crystal & space group & case & theory & remark & magnetic moment [μB per atom] & experiment \\
\hline
triclinic Cu$_{14}$MgO$_{16}$ & No. 1 & - & r2SCAN+U+rVV10 & - & 0.00 & - \\
kagome Fe$_{3}$Sn$_{2}$ & - & - & BLYP & - & 1.25 & net moment 1.26 μB/atom (roughly, at 5 K, by magnetometry, on a single crystal) \\
hexagonal BN & - & - & HSE06+D3 & - & 0.00 & - \\
monoclinic TiVPtS$_{6}$ & No. 8 & under biaxial strain of -2% in the (010) plane & r2SCAN+rVV10 & - & 0.11 & - \\
monoclinic LaY$_{3}$Co & No. 12 & - & r²SCAN & - & 0.15 & - \\
high-pressure orthorhombic FeP$_{4}$ & - & - & r2SCAN+rVV10 & - & 0.00 & - \\
orthorhombic Pd$_{2}$S & No. 18 & - & r2SCAN+rVV10 & - & 0.00 & - \\
tetragonal CrCd$_{4}$In$_{7}$Sn$_{4}$As$_{16}$ & No. 82 & - & r2SCANh & - & 0.09 & - \\
trirutile-type NiTa$_{2}$O$_{6}$ & - & - & r²SCAN & in its own antiferromagnetic order & 0.00 & - \\
rhombohedral Pt$_{3}$Ni$_{4}$ & No. 166 & (11$\bar{2}$0)-oriented surface, film thickness 4.0 Å & PBEsol & - & 0.67 & - \\
EuLu2Po4 & P2/m & - & r2SCAN+rVV10 & - & 1.00 & - \\
tetragonal Sr$_{2}$CuNiO$_{3}$Se & No. 129 & - & PBEsol+SOC & - & 0.15 & - \\
rhombohedral RbTl$_{2}$CrBr$_{6}$ & No. 148 & - & r2SCAN+U+rVV10 & - & 0.30 & - \\
triclinic Na$_{2}$AgCaF$_{6}$ & No. 1 & - & r²SCAN & - & 0.10 & - \\
triclinic Ag$_{2}$PbInF$_{8}$ & No. 2 & - & r²SCAN & - & 0.08 & - \\
BaGe2NbN5 & R3m & - & r2SCAN+rVV10 & - & 0.00 & - \\
orthorhombic CsNpBr$_{4}$ & No. 63 & - & r2SCAN+U & - & 0.00 & - \\
La2Ga2Si & Cmcm & - & r²SCAN & - & 0.10 & - \\
tetragonal Sc$_{2}$OsPb & No. 123 & - & r²SCAN & - & 0.00 & - \\
rhombohedral CoReF$_{6}$ & No. 148 & - & r2SCAN+U & - & 0.00 & - \\
HfMoMn & Imma & - & r²SCAN & - & 0.00 & - \\
gamma-Ti3O5 & C2/c & - & r2SCAN+U & the magnetic order is undecided & 0.25 & - \\
PuGe2 & C2/c & - & LDA & - & 0.00 & - \\
rhombohedral Al$_{2}$Zr$_{3}$O$_{6}$(BO$_{3}$)$_{2}$ & No. 148 & - & r²SCAN & - & 0.00 & - \\